Simulation summary

Crystal  Space group  Case  Method  Remark  Result  observed
orthorhombic Ti₅C₄N  Immm, orthorhombic  neutral Ti vacancy defect, site 4i at 0 0 0.4, Ti-rich  DFT (r2SCAN)  -  unrelaxed formation energy 8.14 eV; change of net moment 0.0 μB  -
tetragonal Zr₃TaFe₄  P4/mmm, tetragonal  -  DFT (r2SCAN)  -  theoretical band gap with spin-orbit coupling 0.00 eV  -
tetragonal Hf₅Te₄(100)/cubic C(110) Schottky contact  -  -  r²SCAN+rVV10 with HSE06 band edges  this method failed a lab check: a barrier's change between two metals on one substrate  electron barrier 4.20 eV; hole barrier 1.10 eV  -
orthorhombic PtGe(101) on top of rhombohedral Al₂O₃(01-12)  -  -  r²SCAN+rVV10  this method failed a lab check: work of separation  work of separation 1.08 J/m²  -
V6Au  R-3  (10-10) surface, 6.4 Å film  DFT-PBEsol  -  theoretical band gap 0.00 eV  -
hexagonal HfTiAl  P6₃/mmc, hexagonal  -  DFT (r2SCAN)  -  resistivity times mean free path along worst axis 14.8 ×10⁻¹⁶ Ω m²  -
orthorhombic ordered InP₀.₄Sb₀.₆  Immm, orthorhombic  -  mBEEF  doubtful: it includes the strain energy of another functional's geometry  formation energy 0.05 eV per atom  -
monoclinic YTaO₄ (yttrium orthotantalate)  P2₁/c, monoclinic  electron transport  HSE06+SOC  -  Seebeck coefficient at 900 K (doping 1e+18 per cm³) -798 μV/K; Seebeck coefficient at 900 K (doping 1e+19 per cm³) -599 μV/K; Seebeck coefficient at 900 K (doping 1e+20 per cm³) -401 μV/K; Seebeck coefficient at 900 K (doping 1e+21 per cm³) -205 μV/K  -
orthorhombic Mg₂ZnTeO₆  Pna2₁, orthorhombic  -  r²SCAN+U, scaled to measurement  -  energy of Mn²⁺'s emission from r2SCAN+U 1.52 eV  -
tetragonal La₈SnSb₅  I-4, tetragonal  -  r²SCAN+rVV10  -  elastic constant (C11) 110 GPa; elastic constant (C12) 32.2 GPa; elastic constant (C13) 32.9 GPa; elastic constant (C33) 111 GPa; elastic constant (C44) 23.9 GPa; elastic constant (C66) 23.8 GPa  -
beta-AgVO3  Cm  -  DFT (r2SCAN)  -  highest mode slope 0.3 cm-1/GPa; highest mode Gruneisen parameter 0.03; least Gruneisen parameter of modes from 50 cm-1 -0.12; bulk modulus 77 GPa  -
orthorhombic TlCrCl₃  Pnma, orthorhombic  -  r²SCAN+U+rVV10  -  mean Bader charge (Tl) 0.76 e; mean Bader charge (Cr) 1.40 e; mean Bader charge (Cl) -0.72 e  -
hexagonal SiC (carborundum)  P-6m2, hexagonal  -1% uniaxial strain along [11-20]  r²SCAN+rVV10  without LO-TO splitting  highest zone-center phonon 1039 cm⁻¹  unstrained SiC (3-layer polytype, F-43m): highest zone-centre phonon 795 cm⁻¹ (Raman)
hexagonal YCu₂Ga₃  P6/mmm, hexagonal  -  DFT (r2SCAN)  -  states at the Fermi level 0.25 per eV per atom  -
monoclinic Ti₆CoNi₅  C2/m, monoclinic  -  r²SCAN+SOC  -  spin magnetisation 0.14 T  -
orthorhombic CaCo₆Ge₆  Immm, orthorhombic  -  DFT (r2SCAN)  -  mean Bader charge (Ca) 1.29 e; mean Bader charge (Co) -0.09 e; mean Bader charge (Ge) -0.13 e  -